Formula	Symmetry	Functional	Result	observed
orthorhombic bismuth sulfochloride	#62	r²SCAN+rVV10	E_hull 8 meV atom⁻¹; cohesive energy of the solid 3.13 eV per atom; mass density 5.71 g/cm3; formation energy per atom including spin-orbit coupling -0.707 eV per atom	density 6.04 g/cm³ (298 K, X-ray), formation enthalpy -207.5 kJ/mol, or -0.7169 eV/atom (powder, 298 K, decomposition pressure measurements)
orthorhombic Rb₂PuCl₅ (rubidium plutonium chloride)	#62	r²SCAN+U	E_hull 0.0 meV atom⁻¹; mass density 4.07 g/cm3	-
ramsdellite TiO2	Pnma	r²SCAN	E_hull 57 meV atom⁻¹; cohesive energy of the solid 6.72 eV per atom; mass density 3.90 g/cm3	density 3.87 g/cm³ (TiO2-R (ramsdellite)); TiO2 (rutile, P42/mnm): cohesive energy 6.6 eV per atom
orthorhombic NaLaGa₄S₈ (sodium lanthanum gallium sulfide)	#70	r²SCAN	E_hull 0.0 meV atom⁻¹; cohesive energy of the solid 4.11 eV per atom; mass density 3.63 g/cm3	-
trigonal CeMnInCl₆ (cerium manganese indium chloride)	#163	r²SCAN+U+rVV10	E_hull 77 meV atom⁻¹; mass density 3.19 g/cm3	-
CsIn2Sn2Br7	Imm2	r²SCAN+rVV10	E_hull 75 meV atom⁻¹; cohesive energy of the solid 2.92 eV per atom; mass density 4.35 g/cm3; formation energy per atom including spin-orbit coupling -0.962 eV per atom	-
rhombohedral CeZnAsN	#166	r²SCAN	E_hull 0.0 meV atom⁻¹; cohesive energy of the solid 4.42 eV per atom; mass density 6.72 g/cm3	-
orthorhombic Ba₃Sr₅Mo₈O₂₄ (barium strontium molybdenum oxide)	#16	r²SCAN+U	E_hull 7 meV atom⁻¹; mass density 6.31 g/cm3	-
monoclinic Rb₂Ag₂MgBr₆ (rubidium silver magnesium bromide)	#12	r²SCAN+rVV10	E_hull 69 meV atom⁻¹; cohesive energy of the solid 2.99 eV per atom; mass density 4.32 g/cm3	-
trigonal Tl₃As₂F₉	#164	r²SCAN	E_hull 78 meV atom⁻¹; cohesive energy of the solid 3.47 eV per atom; mass density 5.82 g/cm3; formation energy per atom including spin-orbit coupling -2.007 eV per atom	-
cubic Rb₂PbNiCl₆ (rubidium lead nickel chloride)	#225	r²SCAN+U+rVV10	E_hull 51 meV atom⁻¹; mass density 3.85 g/cm3; formation energy per atom including spin-orbit coupling -1.577 eV per atom	-
triclinic Ge₇Si₉	#1	r²SCAN	E_hull 8 meV atom⁻¹; cohesive energy of the solid 4.31 eV per atom; mass density 3.73 g/cm3	-
monoclinic RbCd₃Cl₇ (rubidium cadmium chloride)	#12	r²SCAN+rVV10	E_hull 56 meV atom⁻¹; cohesive energy of the solid 2.83 eV per atom; mass density 4.07 g/cm3	-
triclinic C₁₄H₁₂Br₂O₂	#2	r²SCAN+rVV10	E_hull 184 meV atom⁻¹; cohesive energy of the solid 4.98 eV per atom; mass density 2.01 g/cm3	-
monoclinic C₁₄H₁₁Cl₂NO	#9	r²SCAN+rVV10	E_hull 236 meV atom⁻¹; cohesive energy of the solid 5.08 eV per atom; mass density 1.54 g/cm3	-
ZnBeSe2	Pna21	r²SCAN	E_hull 13 meV atom⁻¹; cohesive energy of the solid 3.46 eV per atom; mass density 4.88 g/cm3	-